With HSE, we obtain for Al3AsSb2 (#8) a theoretical band gap of 1.2 eV.

Calculations on BaCuO7Te2 (#40) with HSE yield a theoretical band gap of 3.6 eV.

With HSE06, corrected for spin-orbit coupling, we obtain for cotunnite-type stannous chloride (#62) a theoretical band gap of 3.9 eV. In the lab, SnCl2 (Pnma) shows a band gap of 3.9 eV (300 K, diffuse reflectance).

Calculations on InSiCN (P3m1) with HSE yield a theoretical band gap of 2.7 eV.

Calculations on Hf3PtS8 (#164) with LDA yield a theoretical band gap of 0.7 eV.

With r²SCAN, we obtain for KScSeS (R3m) a theoretical band gap of 1.8 eV.

With HSE, we obtain for Ag4Rh (#87) (+1.2% uniaxial strain along [001]) a theoretical band gap of 0.0 eV.

With HSEsol, we obtain for CdCu2Se3SnTe (#8) a theoretical band gap of 0.6 eV.

Calculations on PdPtSi4V6 (#6) (-1% uniaxial strain along [010]) with HSE yield a theoretical band gap of 0.0 eV.

With HSE, we obtain for Cs2Al2GeSi (P4mm) a theoretical band gap of 0.0 eV.

With RS-DDH, we obtain for magnesium metasilicate (#12) a theoretical band gap of 8.2 eV. In the lab, MgSiO3 (enstatite, Pbca) shows a band gap of 8.8 eV (300 K, normal-incidence specular reflectance).

Calculations on Ca3Co4Ga2(110) (#12) (7.6 Å film) with PBEsol+DMFT yield a theoretical band gap of 0.0 eV.